KScC₂O₆ (R-3) by r²SCAN → calculated band gap 4.36 eV
N₈H₃₂ClO₃₂I₇ (P-4) by HSE06+D3 → calculated band gap 4.18 eV
U₃Rb₃Ge₂O₁₃ (P-62c) by HSE06 → calculated band gap 3.85 eV
RbAl6Si2F27 (P63/mmc) by HSE06 → calculated band gap 9.37 eV
USbS4 (P2/m) by HSE06 → calculated band gap 1.59 eV
Al₃TiPt (P3m1) by LAK → calculated band gap 0.00 eV
AuPd₄Mg₂Sb (R-3m) by HSE06 → calculated band gap 0.00 eV
SrTmNpO6 (P-31c) by HSE06 (remark: 4f levels left out) → calculated band gap 3.21 eV
C₄H₂₀B₄Cl₂N₂O₆ (P-1), at 1 GPa by r2SCAN+rVV10 → calculated band gap 4.24 eV
SnGa₅Mg₆ (Immm) by r²SCAN → calculated band gap 0.00 eV
AlIn₂GaN₄ (Cmmm) by HSE06 → calculated band gap 1.77 eV
Pt₃Te₂ (R32), (10-11) facet, 14.1 Å film by HSE06 → calculated band gap 0.00 eV
hcp Mn (P63/mmc), at 10 GPa, started as hcp by PBEsol → calculated band gap 0.00 eV; vs observed: Mn (P4132) at ambient pressure: band gap 0 eV (a metal, no gap)
Sn₂Zn₂Ba (P4/nmm) by r²SCAN → calculated band gap 0.00 eV
Cu₂PmBS₄ (I-42m) by HSE06 (remark: 4f levels left out) → calculated band gap 1.09 eV
Ge₅Si₃ (Cm) by B3LYP+SOC → calculated band gap 1.38 eV
NpU₃Rb₂O₁₂ (R-3m) by HSE06 → calculated band gap 1.92 eV
Si (P2₁/m), at 2 GPa by r2SCAN0 → calculated band gap 1.56 eV; vs observed: Si (Fd-3m) at ambient pressure: band gap 1.1 eV (bulk)
HgCs₂GeCl₆ (Fm-3m) by HSE06 → calculated band gap 1.26 eV
BaAgPuTe3 (Cmcm) by HSE06 → calculated band gap 1.05 eV
TiZn₆O₈ (Fm-3m), -0.75% uniaxial strain along [111] by r²SCAN → calculated band gap 2.14 eV
S (P21/c) by HSE06+D3(BJ) → calculated band gap 3.31 eV; vs observed: S (Fddd): band gap 2.5 eV
InIrSr (C2/m) by r²SCAN → calculated band gap 0.00 eV
Li₂AlCO₇P (P2₁/m) by r²SCAN → calculated band gap 6.58 eV
Ni₂RhRu (I-4m2) by r2SCAN+rVV10 → calculated band gap 0.00 eV
Pt₂MoSe₅Te (Cm), +0.75% uniaxial strain along [010] by rev-vdW-DF2 → calculated band gap 0.00 eV
PtTe₂ (P-3m1) by vdW-DF3-opt2 → calculated band gap 0.00 eV; vs observed: PtTe2 (1T monolayer, P-3m1): band gap 0.51 eV (monolayer, film, scanning tunneling spectroscopy)
Bi₄As₂S₃ (P-3m1) by HSE06 → calculated band gap 0.91 eV
Sc₂O₃ (R-3c) by DD-RSH-CAM → calculated band gap 7.48 eV; vs observed: Sc2O3 (Ia-3): band gap 6.0 eV (approximate)
Al₂Ni₃Y (P6/mmm) by r²SCAN → calculated band gap 0.00 eV
MgAs₂Te₂Se₂ (R-3m) by HSE06 → calculated band gap 1.07 eV
In₂CaSb (P4/mmm), at 3 GPa by HSE06 → calculated band gap 0.00 eV